DFT results

According to r2SCAN, harmonic, scheelite-type BaWO4 (space group I41/a) (remark: without LO-TO splitting) has a maximum zone-center phonon frequency (no LO-TO splitting) of 938 1/cm. When it is measured, the highest zone-centre phonon is 924 cm⁻¹ (scheelite, tetragonal, powder, Raman).

At the PET-MAD-S 1.6 (machine-learned potential) level, MgCd₃SeTe₃ (space group P3m1) (-1.5% uniaxial strain parallel to [112̄0]) (remark: without LO-TO splitting) shows a maximum zone-center phonon frequency (no LO-TO splitting) of 272 1/cm.

According to hybrid DFT (HSE06), Mn2CoGe (space group F-43m) (remark: doubtful: the run may have ended in a false, metastable or unconverged electronic or spin state; without LO-TO splitting) has a maximum zone-center phonon frequency (no LO-TO splitting) of 268 1/cm.

According to DFT (PBEsol), NbNiAl₂ (space group P4/mmm) (remark: without LO-TO splitting) has a maximum zone-center phonon frequency (no LO-TO splitting) of 356 1/cm.

At the SevenNet-0+D3(BJ) (machine-learned potential) level, Rb₂PbSb₂ (space group Ibam) (remark: without LO-TO splitting) shows a maximum zone-center phonon frequency (no LO-TO splitting) of 121 1/cm.

According to DFT (r2SCAN), Cs₃TeO₄F (space group P4̄3m) (biaxial ε∥ = -1.5%, (111) plane) (remark: without LO-TO splitting) has a maximum zone-center phonon frequency (no LO-TO splitting) of 797 1/cm.

According to PET-OMat-S (machine-learned potential), HfFe₅ (space group F4̄3m) (uniaxial ε_[110] = +3.6%, ε⊥ = 0) (remark: without LO-TO splitting) has a maximum zone-center phonon frequency (no LO-TO splitting) of 365 1/cm.

According to DFT (r2SCAN), Er₂Y₅Pd₂Te₂ (space group Imm2) (remark: without LO-TO splitting) has a maximum zone-center phonon frequency (no LO-TO splitting) of 162 1/cm.

At the PET-MAD-S 1.6 (machine-learned potential) level, LaRh₂B₂O (space group I4/mmm) (remark: without LO-TO splitting) shows a maximum zone-center phonon frequency (no LO-TO splitting) of 670 1/cm.

According to DFT (r2SCAN), Ba₄YCuW₂O₁₂ (space group P4/mmm) (remark: has imaginary modes; without LO-TO splitting) has a maximum zone-center phonon frequency (no LO-TO splitting) of 845 1/cm.

According to DFT (PBEsol), ordered Hg₀.₅Zn₀.₅Se (space group I4̄2d) (remark: without LO-TO splitting) has a maximum zone-center phonon frequency (no LO-TO splitting) of 218 1/cm.

According to DFT (r2SCAN), Ca₂PtAu (space group Amm2) (+1.2% uniaxial strain parallel to [100]) (remark: without LO-TO splitting) has a maximum zone-center phonon frequency (no LO-TO splitting) of 208 1/cm.

At the r2SCAN+rVV10 level, Ag3TaSe3S (space group R3m) (remark: without LO-TO splitting) shows a maximum zone-center phonon frequency (no LO-TO splitting) of 381 1/cm.

At the hybrid DFT (HSE06) level, Ag₂Ga₂GeO₆ (space group C2/m) (at 6 gigapascals) (remark: without LO-TO splitting) shows a maximum zone-center phonon frequency (no LO-TO splitting) of 695 1/cm.

At the DFT (r2SCAN) level, AgCo₅S₈ (space group F4̄3m) (remark: without LO-TO splitting) shows a maximum zone-center phonon frequency (no LO-TO splitting) of 432 1/cm.

At the PET-OMAD-S (machine-learned potential) level, CoCN2 (space group P63/mmc) (-1% biaxial strain in the (0001) plane) (remark: without LO-TO splitting) shows a maximum zone-center phonon frequency (no LO-TO splitting) of 1903 1/cm.

At the DFT (r2SCAN) level, Sr₂PbSnO₆ (space group P2₁/c) (at 4 gigapascals) (remark: without LO-TO splitting) shows a maximum zone-center phonon frequency (no LO-TO splitting) of 704 1/cm.

At the DFT (r2SCAN) level, ZnAl₂SeS₃ (space group P1) (remark: without LO-TO splitting) shows a maximum zone-center phonon frequency (no LO-TO splitting) of 440 1/cm.

According to rVV10, Sb4Se3 (space group Pnma) (at 1.5 GPa) (remark: without LO-TO splitting) has a maximum zone-center phonon frequency (no LO-TO splitting) of 190 1/cm.

At the DFT (r2SCAN) level, Sr₃Ta₆Si₄O₂₆ (space group P6̄2m) (remark: without LO-TO splitting) shows a maximum zone-center phonon frequency (no LO-TO splitting) of 1158 1/cm.

At the MACE-MPA-0 (machine-learned potential) level, Ta₃WFe₂ (space group P4/mmm) (remark: without LO-TO splitting) shows a maximum zone-center phonon frequency (no LO-TO splitting) of 216 1/cm.

According to DFT (PBEsol), half-Heusler TiCoSb (biaxial ε∥ = +0.8%, (001) plane) (remark: without LO-TO splitting) has a maximum zone-center phonon frequency (no LO-TO splitting) of 262 1/cm. Experiment gives unstrained TiCoSb (half-Heusler, F-43m) a highest zone-centre phonon of 264 cm⁻¹ (300 K, Raman spectroscopy).

At the DFT (r2SCAN) level, LaTaO₄ (space group I4₁/a) (remark: without LO-TO splitting) shows a maximum zone-center phonon frequency (no LO-TO splitting) of 826 1/cm. In experiments on LaTaO4 (P21/c), the highest zone-centre phonon is 832 cm⁻¹ (polycrystal, 97.5% dense, infrared reflectivity fit).

According to PET-OMat-S (machine-learned potential), TiGe (space group P6̄m2) (remark: without LO-TO splitting) has a maximum zone-center phonon frequency (no LO-TO splitting) of 343 1/cm.